DFT results

According to r2SCAN+rVV10, Ga2CuAgTe2Se2 (C2, No. 5) has a mean atomic volume of 25.6 Å^3/atom.
According to an optimally tuned hybrid with spin-orbit coupling, Hf2Cd3O7 (Cmc21, No. 36) has a computed energy gap of 3.96 eV.
At the r2SCAN meta-GGA level, CsSbI4 (Cmcm, No. 63) shows a magnetic moment of 0.00 μB/atom.
At the HSE06+D3 level, Sn2CsBr5 (I4/mcm, No. 140) shows a computed energy gap of 3.04 eV. Experiment gives it an optical gap of 3.3 eV (powder, diffuse reflectance).
According to r2SCAN with the coupling to phonons, ZnMo3Hf2 (R-3m, No. 166) has an electronic specific heat coefficient γ calculated with r2SCAN of 29.78 mJ/(mol K²).
At the r2SCAN meta-GGA level, Tm2Ir3Cu (P63/mmc) shows a mass density of 15.95 g/cm3 and a DOS at EF of 0.84 per eV per atom.
At the DFT (PBEsol) level, Al2RuNi (P4/mmm, No. 123) shows a computed energy gap of 0.00 eV.
According to linear response in PBEsol, Hg4Pt (Im-3m, No. 229) has a λ of 0.20.
According to r2SCAN+rVV10, tetragonal AuCsBr3 perovskite has a formation energy of -1.03 eV per atom.
At the PET-OMAD-S (machine-learned potential) level, VPd2 (Immm) (remark: without LO-TO splitting) shows a maximum zone-center phonon frequency (no LO-TO splitting) of 234 cm⁻¹.
At the r2SCAN meta-GGA level, tetragonal lanthanum dicarbide (12 GPa) (remark: without LO-TO splitting) shows a maximum zone-center phonon frequency (no LO-TO splitting) of 1721 cm⁻¹.
At the r2SCAN+rVV10 level, TaAgRb2S4 (Fddd, No. 70) shows a magnetic moment of 0.00 μB/atom.
According to PET-OMat-S (machine-learned potential), Ga4Eu (I4/mmm, No. 139) has a mean atomic volume of 20.9 Å^3/atom. Measurements on it find a volume of 20.94 Å³/atom (diffraction).
According to HISS, kermesite (antimony oxysulfide) (P-1, No. 2) has a band gap calculated with HISS of 2.26 eV and a computed smallest vertical gap relative to the band gap Eg, both from HISS of 0.00 eV.
At the DFT (PBEsol) level, B1 cesium bromide shows a computed energy gap of 4.34 eV. In experiments on CsBr (Pm-3m), the band gap is 7.3 eV.
At the DFT (PBE) level, w-boron nitride (P63mc, No. 186) (5 GPa) shows a reciprocal of the direction-averaged inverse hole effective mass of 0.695 m_e.